compound & space group & system & functional & result & experimental value \\
\hline
SrPtAu₁₁ & No. 12 & - & DFT-r2SCAN & energy above hull 12 meV/atom; cohesive energy 3.70 eV/atom; states at Fermi level 0.27 per eV per atom; unenhanced Sommerfeld coefficient 8.2 mJ/(mol K²); density 16.29 g/cm³; formation energy with spin-orbit coupling -0.222 eV/atom & - \\
kanonaite (MnAlSiO₅) & - & - & r2SCAN+U & vibrational entropy (50 K) 3.2 J/(mol K); vibrational entropy (100 K) 17.6 J/(mol K); vibrational entropy (200 K) 62.4 J/(mol K); vibrational entropy (298 K) 106.4 J/(mol K); vibrational entropy (600 K) 214.4 J/(mol K); vibrational entropy (1000 K) 308.0 J/(mol K) & - \\
NbCo2Ir & Fm-3m & on the lattice of NbCo2Al & PBEsol+DMFT & electronic heat capacity coefficient γ 87.60 mJ/(mol K²) & - \\
Cu₂MgSnTe₄ & No. 82 & - & r2SCAN+rVV10 & vibrational entropy (50 K) 59.2 J/(mol K); vibrational entropy (100 K) 140.0 J/(mol K); vibrational entropy (200 K) 256.0 J/(mol K); vibrational entropy (298 K) 330.4 J/(mol K); vibrational entropy (600 K) 467.2 J/(mol K); vibrational entropy (1000 K) 568.8 J/(mol K) & - \\
Pt₅GeAs & No. 123 & - & DFT-r2SCAN & energy above hull 128 meV/atom; cohesive energy 5.21 eV/atom; states at Fermi level 0.59 per eV per atom; unenhanced Sommerfeld coefficient 9.73 mJ/(mol K²); density 16.67 g/cm³; formation energy with spin-orbit coupling -0.145 eV/atom & - \\
Sc2MnFeGe2 & Ibam & - & DFT-r2SCAN & energy above hull 13 meV/atom; cohesive energy 4.58 eV/atom; states at Fermi level 0.34 per eV per atom; unenhanced Sommerfeld coefficient 4.80 mJ/(mol K²); density 5.62 g/cm³ & - \\
Ba₃FeSbO₇ & No. 107 & - & r2SCAN+U & vibrational entropy (50 K) 24 J/(mol K); vibrational entropy (100 K) 84 J/(mol K); vibrational entropy (200 K) 202 J/(mol K); vibrational entropy (298 K) 294 J/(mol K); vibrational entropy (600 K) 482 J/(mol K); vibrational entropy (1000 K) 631 J/(mol K) & - \\
PdSb₂F₁₂ & No. 2 & - & r2SCAN+rVV10 & isochoric heat capacity (50 K) 75 J/(mol K); isochoric heat capacity (100 K) 158 J/(mol K); isochoric heat capacity (200 K) 253 J/(mol K); isochoric heat capacity (298 K) 302 J/(mol K); isochoric heat capacity (600 K) 351 J/(mol K); isochoric heat capacity (1000 K) 366 J/(mol K) & - \\
ordered In₀.₂Ga₀.₆Al₀.₂ & No. 12 & - & DFT-r2SCAN & energy above hull 90 meV/atom; cohesive energy 2.81 eV/atom; states at Fermi level 0.31 per eV per atom; unenhanced Sommerfeld coefficient 0.73 mJ/(mol K²); density 5.80 g/cm³ & - \\
TiV₂Mo & No. 225 & - & DFT-r2SCAN & lowest optical phonon at the zone centre (negative if imaginary) 160.2 cm⁻¹; mean linear thermal expansion coefficient at 300 K 7.989 10⁻⁶/K; mean Grüneisen parameter at 300 K 1.611; heat capacity at constant pressure at 300 K 99.12 J/(mol K); entropy at 298.15 K 127.28 J/(mol K) & - \\
La3Ni2B2N3 & I4/mmm & - & DFT-r2SCAN & volume at 300 K 14.23 Å³/atom; density at 300 K 6.97 g/cm³; static bulk modulus 151 GPa; bulk modulus at 0 K 148 GPa; bulk modulus at 300 K 144 GPa; heat capacity at constant pressure at 300 K 213 J/(mol K) & volume 14.38 Å³/atom (diffraction), density 6.942 g/cm³ (tetragonal, calculated from X-ray cell) \\
CuBe₂CoO₄ & No. 164 & - & r2SCAN+U, harmonic, at constant volume & harmonic heat capacity at 298 K by r2SCAN+U 122.4 J/(mol K) & - \\
Sr₂Pd₆CuGe & No. 12 & - & DFT-r2SCAN & energy above hull 90 meV/atom; cohesive energy 4.09 eV/atom; states at Fermi level 0.34 per eV per atom; unenhanced Sommerfeld coefficient 8.0 mJ/(mol K²); density 7.78 g/cm³ & - \\
ScZnGa₂ & No. 63 & - & DFT-r2SCAN & energy above hull 69 meV/atom; cohesive energy 3.23 eV/atom; states at Fermi level 0.41 per eV per atom; unenhanced Sommerfeld coefficient 3.88 mJ/(mol K²); density 6.08 g/cm³ & - \\
Ba2SnSe2S2 & P21/m & - & r2SCAN+rVV10 & vibrational entropy (50 K) 53.9 J/(mol K); vibrational entropy (100 K) 125.3 J/(mol K); vibrational entropy (200 K) 224.0 J/(mol K); vibrational entropy (298 K) 288.4 J/(mol K); vibrational entropy (600 K) 407.4 J/(mol K); vibrational entropy (1000 K) 495.6 J/(mol K) & - \\
Sc4TiN5 & C2/m & - & r2SCAN, harmonic, at constant volume & harmonic heat capacity at 298 K by r2SCAN 185 J/(mol K) & - \\